DFT results

Formula; Space group; System; Method; Remark; Result; lab value
thortveitite-type Y₂Si₂O₇; -; point defect Zn_{Si}, 1/6 substitution; GGA-PBEsol; -; "cell spin magnetic moment 2 μB; largest local spin magnetic moment μ_spin 0.364 μB"; -
Cu2MoSe4; Aem2; -; r²SCAN+rVV10; -; computed VBM–CBM gap 0.00 eV; -
CaInBi; Cmcm; -; r²SCAN+rVV10; -; maximum ρλ over the transport axes 429 ×10⁻¹⁶ Ω m²; -
LaPtCrO₆; P-31c, no. 163; -; r²SCAN; -; "energy above the convex hull 104 meV per atom; E_coh per atom 5.35 eV/atom; density ρ 6.86 g cm⁻³; ΔEf with SOC -2.011 eV/atom"; -
Cs2CrClBr5; I4mm; -1.2% biaxial strain in the (001) plane; HSE; -; net magnetization 0.22 Bohr magnetons per atom; -
film of Ba₂SnO₄(001) on La₂O₂S(0001); -; -; r²SCAN+rVV10; -; "ideal work of separation 0.54 J/m²; shortest nearest-neighbor distance across the interface 2.64 angstrom; interfacial dipole -1.10 eV"; -
defect chalcopyrite ZnAl₂Te₄; -; -; r²SCAN + spin-orbit coupling; -; undoped Seebeck coefficient α at 900 K (scattering rate ∝ DOS) -623 μV K⁻¹; -
Y₃RhB₇; Cmcm, no. 63; -; r²SCAN; -; "principal component of the electric field gradient at the rhodium site -2.10 ×10²¹ V/m²; quadrupole asymmetry parameter for rhodium 0.08"; -
Rb₂Pd₃S₄; Fmmm, no. 69; at T = 600 K; r²SCAN; -; "median free path ℓ of the phonons that carry heat 3.8 nm; median group velocity vg of the heat carriers 1.7 km/s; median heat-carrier lifetime 2.3 ps"; -
Y₂Ni₅Zn₅; Pmmm, no. 47; -; r²SCAN; -; "wavelength at the reflectance minimum 440 nm; reflectance R(λ_dip) 47 %"; -
BaBe₂(BO₃)F₃; P6₃, no. 173; -; r²SCAN; -; splitting of the top two valence bands 0.00 eV; -
VFe₃Co; P2₁/m, no. 11; -; r²SCAN; -; "saturation magnetic polarisation Js 1.58 T; spin polarization at EF -3 %"; -
Ra2LuReO6; Fm-3m; -; r²SCAN; -; g(EF) 0.43 per eV per atom; -
eta-Ti₃Zn₃O; -; -; r²SCAN; -; "average partial charge on titanium by Bader partitioning 1.17 e; average partial charge on zinc by Bader partitioning -0.67 e; average partial charge on oxygen by Bader partitioning -1.50 e"; -
Zr2WTi2C5; R3m; Al substituting for Zr (site 1 of 2), 1 in 8; HSE; doubtful: the cell isn't fully relaxed; DOS near EF (about ±0.4 eV) 0.157 states/eV per atom; -
CoInSn; F-43m, no. 216; -; GGA-PBEsol; -; "DOS near EF (about ±0.2 eV) 0.741 states/eV per atom; ⟨vF⟩ 5.653 10⁵ m/s; Hill-averaged shear modulus GH 45.99 GPa; isotropic Young's modulus in the Voigt–Reuss–Hill (VRH) scheme 120.6 GPa; elastic stiffness c11 177.3 GPa; elastic stiffness c12 71.43 GPa"; -
Ba₃PtAl₁₀O₂₀; C2/m, no. 12; -; r²SCAN; -; "energy above the convex hull 0.0 meV per atom; E_coh per atom 6.17 eV/atom; density ρ 4.68 g cm⁻³; ΔEf with SOC -3.102 eV/atom"; -
PdSeO₃; Pnma, no. 62; at T = 300 K; r²SCAN; -; "phonon frequency below which 50% of the heat is carried for a grain size of 100 nm 66 1/cm; phonon frequency below which 90% of the heat is carried for a grain size of 100 nm 189 1/cm"; -
BaAg₂GeSe₄; I222, no. 23; -; HSE06 + spin-orbit coupling; -; "undoped Seebeck coefficient at 600 K 9 μV K⁻¹; undoped Seebeck coefficient at 900 K -4 μV K⁻¹"; -
Fe₂CoSi; Immm, no. 71; -; r²SCAN; -; atomic volume 11.1 Å³ per atom; -
ScZrZn₆; P-6m2, no. 187; -; r²SCAN; -; "shortest Zn–Zn distance 2.69 angstrom; Sc–Zn nearest-neighbor distance 2.80 angstrom; Zr–Zn nearest-neighbor distance 2.81 angstrom"; -
Li3BiBr6; C2; -; r²SCAN+rVV10; -; splitting of the top two valence bands 0.42 eV; -
(001) Ag₂In₂TeS₃ surface; C2, no. 5; terminated by S over In and, on the other side, terminated by Ag over Te; r²SCAN+rVV10; -; "γ_avg 0.47 J/m²; mean direction-averaged surface stress (tensile positive) 0.3 N/m"; -
interface between Ti₃Ir and SiGe(110); -; -; r²SCAN with HSE06 band edges; this method failed its lab check; "n-SBH 0.59 eV; p-SBH 0.45 eV"; -
LaHfNbIr₂; I-4m2, no. 119; -; r²SCAN; -; "principal component of the electric field gradient at the niobium site 7.51 ×10²¹ V/m²; quadrupole asymmetry parameter for niobium 0.00; magnitude of CQ(Nb) 58.1 MHz; highest zero-field quadrupole resonance frequency of the Nb nuclei 9.68 MHz"; -
Ba2BiInS5; Cmc21; N on S's site, site 4a at 0 0.04 0.63, in the growth that favours it most; r²SCAN+rVV10 with HSE06 band edges; further charges may be stable; defect formation energy at mid-gap 3.04 eV; -
hexagonal Ga₂S₃; -; biaxially strained by +1% in the (0001) plane; r²SCAN; without LO-TO splitting; highest-frequency Γ mode without LO–TO splitting 404 1/cm; unstrained Ga2S3 (Cc): highest zone-centre phonon = 407 cm⁻¹ (powder, Raman scattering)
Ho₃Si₃O₁₀F; P2₁/c, no. 14; -; r²SCAN; 4f levels left out; "energy above the convex hull 0.0 meV per atom; density ρ 6.08 g cm⁻³"; -
InTe; Fm-3m; -; r²SCAN0; -; ΔEf -0.40 eV/atom; InTe (I4/mcm): formation enthalpy = -71.2 kJ/mol (298.15 K, direct synthesis in a calorimetric bomb)
C₂₄H₃₀Fe₄O₁₄; P-1, no. 2; -; r²SCAN+rVV10; -; mh* along a 9.6 m_0; -
MgPt(BO₃)₂; R-3, no. 148; -; r²SCAN; without LO-TO splitting; highest-frequency Γ mode without LO–TO splitting 1294 1/cm; -
BaCr₂S₄; Pmmn, no. 59; at T = 300 K; r²SCAN; -; "a-axis lattice thermal conductivity of a single 100 nm grain 5.4 W/(m K); intragranular κ_lat along the b axis (grain size 100 nm) 1.8 W/(m K); phonon thermal conductivity in the c direction inside one 100 nm grain 5.5 W/(m K)"; -